DFT results

We ran r2SCAN meta-GGA on hexagonal Co2CuGe2 (P-6m2) and found that its bulk modulus is 151 GPa.

When hexagonal ZrNiZn (P-62m) is calculated with r2SCAN meta-GGA, the bulk modulus is 144 GPa.

We ran r2SCAN meta-GGA on monoclinic Li2HfS3 (C2/m) and found that its bulk modulus is 52 GPa.

We ran DFT (PBEsol) on tetragonal BaPt3P (P4mm) and found that its bulk modulus is 136 GPa.

When TiCo2CuAlGa (Pmc21) (2 + 2 superlattice) is calculated with PET-OMat-S (machine-learned potential), the bulk modulus is 140 GPa.

We ran optB88-vdW on tetradymite-type Bi2SeTe2 (R-3m) and found that its bulk modulus is 30 GPa. Experimentally, Bi2SeTe2 (alloy, R-3m) has a bulk modulus of 38.3 GPa (synchrotron powder diffraction).

When tetragonal VNiRuGe (I-4m2) is calculated with r2SCAN meta-GGA, the bulk modulus is 231 GPa.

When tetragonal Cs2RuBr2Cl4 (I4/mmm) is calculated with MACE-MPA-0 (machine-learned potential), the bulk modulus is 8 GPa.

We ran r2SCAN meta-GGA on tetragonal SrAu2Ge2 (I4/mmm) and found that its bulk modulus is 78 GPa.

When rhombohedral ZnMn3Cr8S16 (R3m) is calculated with r2SCAN meta-GGA, the bulk modulus is 90 GPa.

When tetragonal Er2MgCu2 (P4/mbm) is calculated with r2SCAN meta-GGA, the bulk modulus is 69 GPa.

We ran r2SCAN meta-GGA on monoclinic Ti3SnO8 (P2) and found that its bulk modulus is 217 GPa.

We ran r2SCAN+rVV10 on triclinic C6H18B10O2 (P-1) and found that its bulk modulus is 11 GPa.

When orthorhombic ErRhGe (Pnma) is calculated with r2SCAN meta-GGA, the bulk modulus is 134 GPa.

When CuAuF6 (R-3) is calculated with r2SCAN meta-GGA, the bulk modulus is 26 GPa.

We ran r2SCAN+rVV10 on tetragonal ScZrGe2 (I4_1md) and found that its bulk modulus is 115 GPa.

When trigonal FrKNaSb (P-3m1) is calculated with HSE06 hybrid DFT, the bulk modulus is 8 GPa.

We ran r2SCAN meta-GGA on monoclinic LaCuAl11 (C2/m) and found that its bulk modulus is 86 GPa.

When tetragonal Rh2CuSb (I4/mmm) is calculated with r2SCAN meta-GGA, the bulk modulus is 201 GPa.

When cubic SrPd5 (F-43m) is calculated with HSE06 hybrid DFT, the bulk modulus is 109 GPa.

When orthorhombic TiGa2 (Cmmm) is calculated with r2SCAN meta-GGA, the bulk modulus is 115 GPa.

When tetragonal VPt8 (I4/mmm) is calculated with r2SCAN meta-GGA, the bulk modulus is 272 GPa.

We ran DFT (PBEsol) on TiAgAl (P63/mmc) and found that its bulk modulus is 123 GPa.

When monoclinic K4B10O15(OH)4 (C2/c) is calculated with r2SCAN meta-GGA, the bulk modulus is 36 GPa.